Simulation summary

At the r²SCAN+U+rVV10 level, PbInTiI6 in P1 shows an energy above hull of 56 meV/atom, a density of 5.25 g/cm³ and a formation energy with spin-orbit coupling of -0.685 eV/atom.
At the r²SCAN+rVV10 level, AuNaBr4 in P2_1/c shows an energy above hull of 0.0 meV/atom, a cohesive energy of 2.56 eV/atom, a density of 5.20 g/cm³ and a formation energy with spin-orbit coupling of -0.744 eV/atom.
At the DFT-PBEsol level, a (110) surface slab of IrFe4 (≈9-Å-thick layer, film plane {310} in the underlying cubic frame, outermost Fe exchanged for Mn) shows a density of states within about 0.2 eV of the Fermi level of 0.979 states/eV per atom, a spin polarisation near the Fermi level of 6.40 % and a largest spin moment on one atom of 3.625 μB.
At the r²SCAN+rVV10 level, NpU3Rb3S8 in R-3m shows a nearest neighbours (U–S) of 2.78 Å, a nearest neighbours (Np–S) of 2.80 Å and a nearest neighbours (Rb–S) of 3.33 Å.
According to DFT-r2SCAN, Ta3La2O8S2 in Pnnm has an electron density of states mass of 7.4 m_e, an effective density of conduction states at 300 K of 5e+20 per cm³, a distance to the next conduction band of 0.00 eV, a hole density of states mass of 17 m_e, an effective density of valence states at 300 K of 1.7e+21 per cm³ and a distance to the next valence band of 0.00 eV.
According to vdW-DF-cx, Nb4GeC2Sb in P-6m2 has a calculated band gap of 0.0 eV.
At the r²SCAN+U level, LiMn2P3O10 in P21/m (remark: without scattering by spins) shows a lattice thermal conductivity along a at 300 K by the Boltzmann equation in r2SCAN+U of 2.85 W/(m K), a lattice thermal conductivity along b at 300 K by the Boltzmann equation in r2SCAN+U of 2.58 W/(m K), a lattice thermal conductivity along c at 300 K by the Boltzmann equation in r2SCAN+U of 3.75 W/(m K), a lattice thermal conductivity in its best direction at 300 K by the Boltzmann equation in r2SCAN+U of 3.75 W/(m K) and a mean lattice thermal conductivity with one isotope of each element at 300 K by the Boltzmann equation in r2SCAN+U of 3.06 W/(m K).
According to DFT-r2SCAN, ZnMgCa2As2Se in R3m has a net moment of 0.0 μB/atom.
According to DFT-r2SCAN, LaEuPt2Ge4 in Amm2 has a nearest neighbours (Pt–Ge) of 2.46 Å, a nearest neighbours (Eu–Ge) of 3.29 Å and a nearest neighbours (La–Ge) of 3.30 Å.
According to r²SCAN+rVV10, C14H12F2N4O4 in Cc has a nearest neighbours (H–N) of 1.02 Å, a nearest neighbours (C–H) of 1.08 Å, a nearest neighbours (C–O) of 1.22 Å, a nearest neighbours (C–N) of 1.33 Å, a nearest neighbours (C–F) of 1.34 Å and a nearest neighbours (C–C) of 1.38 Å.
According to DFT-r2SCAN, pyroxene-type GaBiO3 has a lattice thermal conductivity along a at 300 K by the Boltzmann equation in r2SCAN of 4.01 W/(m K), a lattice thermal conductivity along b at 300 K by the Boltzmann equation in r2SCAN of 3.09 W/(m K), a lattice thermal conductivity along c at 300 K by the Boltzmann equation in r2SCAN of 1.86 W/(m K), a free path beyond which half of the heat is carried at 300 K by the Boltzmann equation in r2SCAN of 14.1 nm, a mean lattice thermal conductivity with one isotope of each element at 300 K by the Boltzmann equation in r2SCAN of 3.00 W/(m K) and a share of the heat-carrying phonons' scattering that is by four-phonon collisions at 300 K by the Boltzmann equation in r2SCAN of 12.3 %.
At the r²SCAN with HSE06 band edges level, a nitrogen monovacancy in Sr5Ge2N6 in C2/c (on the 8f position with (x, y, z) = (0.22, 0.07, 0.44)) shows a unpaired electrons (charge +3) of 0.00, a unpaired electrons (charge +2) of 1, a unpaired electrons (charge +1) of 0.00 and a unpaired electrons (charge 0) of 1.
At the DFT-HSE06 level, FeIrCl6 in P-31c shows a sizes of the largest moments within atomic spheres (Fe) of 4.10 μB.
At the DFT-r2SCAN level, Zr5Ru in P4/mmm shows an absorption of a small sphere in water (400 to 700 nm) of 13 μm²/μm³ and an absorption of a small sphere in water (700 to 1350 nm) of 5.4 μm²/μm³.
According to TASK, Cu2MgSiS4 in Pmn2_1 (+0.75% (100) biaxial strain) has a calculated band gap of 3.0 eV. In experiments on unstrained Cu2MgSiS4 (Pmn21), the optical gap is 3.2 eV (at an unstated temperature, by diffuse reflectance).
At the DFT-r2SCAN level, Fe4Ta5P4 in I4/m shows a log moment slope with log volume of 2.15 and a hydrostatic bulk modulus of 206 GPa.
According to DFT-r2SCAN, Ti2Na2Sb2O in I4/mmm has an electrons per atom (filled shells, O 2p) of 5.0 and a band centre from the Fermi level (filled shells, O 2p) of -6.00 eV.
At the r²SCAN+rVV10 level, AlKS2 in C2/c shows an energy above hull of 47 meV/atom, a cohesive energy of 4.19 eV/atom and a density of 2.09 g/cm³.
At the DFT-r2SCAN level, SnAuNi2 in Pmmn shows a volume of 14 Å³/atom.
According to r²SCAN+rVV10 with HSE06 band edges, monoclinic Lu2WO6(001) on a monoclinic ZrS3(001) substrate has a valence offset (film less substrate) of -1.15 eV and a conduction offset (film less substrate) of 1.62 eV.
According to BEEF-vdW, HgI in I4/mmm (at 1 GPa) has a calculated smallest direct gap of 1.608 eV.
At the DFT-r2SCAN level, the (114) facet of Bi2NdO4Cl in P4/mmm (BiO2 termination above NdCl) shows a surface energy of 0.8 J/m2.
According to r²SCAN+rVV10 with HSE06 band edges, tetragonal Ba4Sb2O(001) on a tetragonal In2S3(001) substrate has a valence offset (film less substrate) of 1.89 eV and a conduction offset (film less substrate) of 0.91 eV.
At the r²SCAN+rVV10 with HSE06 band edges level, an oxygen monovacancy in C20H10F2N2O2 in P-1 (host decomposition products as atomic reservoirs) (remark: Its formation energy is below zero at every Fermi level, so either the crystal takes up this defect in bulk, or a competing phase that would limit it isn't listed) shows a formation energy with Fermi level at valence band top (charge 0) of -0.30 eV.